First-principles data

As1 Ni6 Si1 (P4/mmm) was studied in r²SCAN, where its E_hull equals 35 meV per atom, its cohesion energy equals 4.71 eV/atom, its DOS at EF equals 0.47 per eV per atom, its bare linear specific-heat coefficient γb equals 8.88 mJ/(mol K²) and its theoretical density equals 8.76 g/cm^3.
Within r2SCAN+rVV10, CsYbTe4 (P4/nbm) is found to have an E_hull of 0.0 meV per atom, a cohesion energy of 3.22 eV/atom, a DOS at EF of 0.58 per eV per atom, a bare linear specific-heat coefficient γb of 8.22 mJ/(mol K²), a theoretical density of 6.17 g/cm^3 and an energy of formation including the spin-orbit interaction of -1.047 eV/atom.
Within r2SCAN+rVV10, BiCu2InSe4 (I-42m) is found to have an isochoric molar heat capacity at 50 K of 90.4 J/(mol K), an isochoric molar heat capacity at 100 K of 150.4 J/(mol K), an isochoric molar heat capacity at 200 K of 184.8 J/(mol K), an isochoric molar heat capacity at 298 K of 192.8 J/(mol K), an isochoric molar heat capacity at 600 K of 197.6 J/(mol K) and an isochoric molar heat capacity at 1000 K of 199.2 J/(mol K).
Within r²SCAN, Pd3 Pt2 Sn2 (C2/m) is found to have an E_hull of 77 meV per atom, a cohesion energy of 4.73 eV/atom, a DOS at EF of 0.37 per eV per atom, a bare linear specific-heat coefficient γb of 6.02 mJ/(mol K²), a theoretical density of 13.43 g/cm^3 and an energy of formation including the spin-orbit interaction of -0.396 eV/atom.
Al2 Pt1 Zr1 (Pnma) was studied in r²SCAN, where its E_hull equals 79 meV per atom, its cohesion energy equals 5.57 eV/atom, its DOS at EF equals 0.14 per eV per atom, its bare linear specific-heat coefficient γb equals 1.36 mJ/(mol K²), its theoretical density equals 8.37 g/cm^3 and its energy of formation including the spin-orbit interaction equals -0.927 eV/atom.
Within r²SCAN, Au6 Ba12 Rh1 (R-3) is found to have an E_hull of 9 meV per atom, a cohesion energy of 3.21 eV/atom, a DOS at EF of 0.61 per eV per atom, a bare linear specific-heat coefficient γb of 27.4 mJ/(mol K²), a theoretical density of 5.98 g/cm^3 and an energy of formation including the spin-orbit interaction of -0.559 eV/atom.
Ba1 La1 O6 Ti2 (P4/mmm) was studied in PBEsol+DMFT, where its Sommerfeld coefficient γ equals 10.98 mJ/(mol K²).
Within PBEsol, ilmenite-type MgGeO3 (R-3) is found to have a mean linear thermal expansivity at 300 K of 7.494 ppm/K, a linear thermal expansivity normal to the c-axis at 300 K of 6.677 ppm/K, a c-axis coefficient of thermal expansion (CTE) at 300 K of 9.129 ppm/K, a Grüneisen coefficient at a temperature of 300 K of 1.300, a Cp at 300 K of 90.30 J/(mol K) and an entropy at 298.15 K of 71.20 J/(mol K). As measured, it has a linear thermal expansion coefficient of 7.77 10⁻⁶/K (333 K, X-ray powder diffraction) and a linear thermal expansion coefficient of 6.84 10⁻⁶/K (in the basal plane, 315 K, X-ray powder diffraction). As measured, MgGeO3 (phase not stated) has a standard entropy of 70.5 J/(mol K) (298 K).